{"compound": "AgAlSiTe4", "space_group": "I-4, tetragonal", "method": "HSE06, on the structure from r²SCAN+rVV10, of the electrons alone, at long wavelengths", "HSE06 refractive index": 2.855, "optical birefringence from the HSE06 hybrid functional": 0.013}
{"compound": "zinc-blende GaP", "method": "r²SCAN", "directionally averaged hole effective mass (harmonic mean) [m_e]": 0.224, "measured": "hole mass = 0.6 m_e (single value)"}
{"compound": "CdCl2", "space_group": "R-3m", "system": "+4.5% biaxial strain in the (0001) plane, other dimensions held", "method": "LDA", "computed min. direct gap [eV]": 3.156, "measured": "unstrained CdCl2 (R-3m): band gap = 6.4 eV (single crystal, near-normal-incidence reflectance)"}
{"compound": "vanadium tantalum molybdenum carbide (V2TaMoC4)", "space_group": "C2/m, monoclinic", "system": "neutral Mo on the vanadium site, 32-atom cell, from the pure elements", "method": "GGA-PBEsol", "formation energy E_f [eV]": 1.1}
{"compound": "Lu-Au-Sn compound LuAuSn", "space_group": "F-43m, cubic", "method": "r²SCAN+rVV10", "crystal density [g cm⁻³]": 11.48, "energy above the lowest-energy combination of other phases [meV per atom]": -151, "E_coh [eV atom⁻¹]": 4.85}
{"compound": "titanium nitride (TiN)", "space_group": "Fm-3m, cubic", "system": "on the lattice of TiC", "method": "GGA-PBEsol", "resistivity ρ at 300 K [μΩ·cm]": 20, "measured": "unstrained TiN (face-centred cubic, Fm-3m): resistivity = 21.7 μΩ cm"}
{"compound": "cubic CdSe", "space_group": "F-43m, cubic", "system": "+1.6% biaxial strain in the (001) plane", "method": "GGA-PBEsol", "computed electronic band gap [eV]": 0.4, "measured": "unstrained CdSe (sphalerite, F-43m): band gap = 1.7 eV (300 K, direct)"}
{"compound": "hafnium oxide (HfO2)", "space_group": "P4_2/nmc, tetragonal", "method": "GGA-PBE", "static dielectric constant": 137, "measured": "HfO2 (phase not stated): static permittivity = 24"}
{"compound": "B1 HfC", "method": "PW91", "DOS near E_F (about ±0.2 eV) [states/eV per atom]": 0.142}
{"compound": "IrCuAl", "space_group": "P3m1", "system": "at 9 GPa", "method": "GGA-PBEsol", "minimum optical phonon frequency ω_min at the Γ point (imaginary modes negative) [cm-1]": 105.2}
{"compound": "La-U-Bi compound La2UBi3", "space_group": "C2/m, monoclinic", "method": "GGA-PBE", "largest atomic magnetic moment [Bohr magnetons]": 2.52, "saturation magnetic polarisation J_s [T]": 0.00, "Fermi-level spin polarization magnitude [%]": 0.0, "min(E_non-FM) − E_FM [meV per magnetic atom]": -4}
{"compound": "B4 MgSe", "system": "-1% biaxial strain in the (0001) plane", "method": "GGA-PBE", "directionally averaged hole effective mass (harmonic mean) [m_e]": 0.566, "E_strained − E_unstrained [meV per atom]": 1.213, "⟨σ_∥⟩ (tension positive) [GPa]": -0.728}
{"compound": "thallium manganese oxide (Tl2MnO4)", "space_group": "P-3m1, trigonal", "method": "r²SCAN+rVV10", "largest atomic magnetic moment [Bohr magnetons]": 1.38, "saturation magnetic polarisation J_s [T]": 0.00, "min(E_non-FM) − E_FM [meV per magnetic atom]": -2}
{"compound": "Bi2Se2Te", "system": "sheet", "method": "PBE+D3(BJ)", "lattice parameter a [Å]": 4.200, "average nearest-neighbor distance ⟨d_NN⟩ [Å]": 2.941, "geometric thickness (center to center of the outermost atoms) [Å]": 7.319}
{"compound": "Li7Mn2Fe7O16", "space_group": "P1", "method": "r²SCAN", "formation energy from the elements [eV atom⁻¹]": -1.9}
{"compound": "Zr2VCN2", "space_group": "P3m1, trigonal", "method": "PET-MAD-S 1.6 (machine-learned potential)", "minimum optical phonon frequency ω_min at the Γ point (imaginary modes negative) [cm-1]": 130.2}